compound & symmetry & case & method & remark & result & expt. \\
\hline
BiAuSr & #186 & - & HISS & - & calculated gap between filled and empty levels 0.000 eV & - \\
Ga$_{3}$InN$_{3}$Sb & #6 & - & HSE & - & volume 18.1 Å³/atom & - \\
SnAg$_{2}$CuSe$_{4}$ & #82 & - & HSE & - & calculated band gap 0.00 eV & - \\
Ga$_{2}$Pd$_{7}$La$_{3}$ & #139 & - & r²SCAN & - & electrons per atom (filled shells, La 5d) 2.0; band centre from the Fermi level (filled shells, La 5d) -2.68 eV; electrons per atom (filled shells, La 4f) 0.2; band centre from the Fermi level (filled shells, La 4f) -2.46 eV; electrons per atom (filled shells, Pd 4d) 9.3; band centre from the Fermi level (filled shells, Pd 4d) -3.13 eV & - \\
CsTaCl6 & C2/m & - & r²SCAN & - & volume 33.2 Å³/atom & - \\
AlScBa$_{2}$S$_{5}$ & #36 & temp. 600 K & r2SCAN+rVV10 & - & median free path (heat carriers) 13 nm; median speed (heat carriers) 2.1 km/s; median lifetime (heat carriers) 6.0 ps & - \\
TaNaN$_{2}$ & #166 & - & PET-OMAD-S (machine-learned potential) & - & volume 11.8 Å³/atom & - \\
ZnAu$_{5}$Ag$_{2}$ & #139 & - & r²SCAN & - & permittivity at 633 nm (ε1) -16; permittivity at 633 nm (ε2) 4.3 & - \\
tetragonal dysprosium orthoniobate & - & P$_\text{i}$ center & r2SCAN, against HSE06's band edges & 4f levels left out & defect's donor level, below the conduction-band bottom 1.71 eV; defect's acceptor level, above the valence-band top 3.75 eV; defect's deepest level, from the nearer band edge 2.25 eV & - \\
Cr$_{8}$GaZn$_{3}$S$_{16}$ & #160 & - & r²SCAN & - & band centre from the Fermi level (filled shells, Cr 3d) -3.61 eV; electrons per atom (filled shells, S 3p) 4.8; band centre from the Fermi level (filled shells, S 3p) -4.62 eV & - \\
Ca$_{2}$SeS & #129 & - & r²SCAN & - & distance to the next valence band 0.00 eV & - \\
CuCo$_{6}$ & #12 & - & PBEsol+DMFT & - & largest lasting moment of a d shell in the paramagnet 0.889 μB; largest instantaneous moment of a d shell 1.640 μB; mass enhancement of the quasiparticles 2.401 & - \\
Gd2S3-type yttrium(III) oxide(100) slab & - & O-terminated, with 2 O beneath & r²SCAN & - & surface energy 0.91 J/m2 & Y2O3 (cubic, Ia-3): mean surface energy = 1.66 J/m² (surface enthalpy) \\
BiZrSr$_{2}$O$_{6}$ & #14 & - & GGA-PBEsol & - & volume 14.6 Å³/atom & - \\
hexagonal BN(0001)/tetragonal Ba$_{2}$ZrO$_{4}$(001) & - & - & r2SCAN+rVV10 with HSE06 band edges & - & valence offset (film less substrate) -1.70 eV; conduction offset (film less substrate) -0.798 eV & - \\
amorphous Sb23Ge7Se46Te24 & - & - & r2SCAN+rVV10 & a learned potential made the glass; this method failed its lab check; its conductivities tend to be low & Allen-Feldman thermal conductivity (600 K) 0.149 W/(m K) & - \\
Ti$_2$Ir$_2$BiAs & Pm & As monovacancy, site 1b at 0.62 0.5 0.39 & r2SCAN with HSE06 band edges & further charges may be stable & unpaired electrons (charge +1) 0.00; unpaired electrons (charge 0) 1; unpaired electrons (charge -1) 2 & - \\
MnTl$_{3}$O$_{6}$ & #148 & - & r²SCAN & - & shear modulus 33 GPa; Young's modulus 91 GPa & - \\
Cs$_{2}$Te$_{2}$ & #55 & I$_\text{Te}$ center, defect formation energy minimized over growth conditions & r2SCAN+rVV10 with HSE06 band edges & - & formation energy with Fermi level at valence band top (charge +1) 0.37 eV; formation energy with Fermi level at valence band top (charge 0) 0.95 eV; formation energy with Fermi level at valence band top (charge -1) 1.85 eV & - \\
Lu & P63/mmc & +2% biaxial strain in the (11-20) plane & PET-OMat-S (machine-learned potential) & - & volume 30.4 Å³/atom & unstrained Lu (P63/mmc): volume = 29.69 Å³/atom (diffraction) \\
Ba3In2O6 & I4/mmm & (110) surface & r²SCAN & - & surface energy 0.93 J/m2 & - \\
Al$_{2}$Rh$_{3}$V & #123 & - & r²SCAN & - & formation energy -0.90 eV/atom & - \\
RhSr$_{8}$Si$_{2}$O$_{14}$ & #5 & - & HSE & - & electronic permittivity 3.46; refractive index 1.86; birefringence 0.028; reflectance below the gap 0.090; electronic polarisability 39.1 Å³ per formula unit & - \\
MgHf$_{2}$Si$_{2}$ & #71 & - & SCAN+rVV10 & - & density of states within about 0.2 eV of the Fermi level 0.291 states/eV per atom & - \\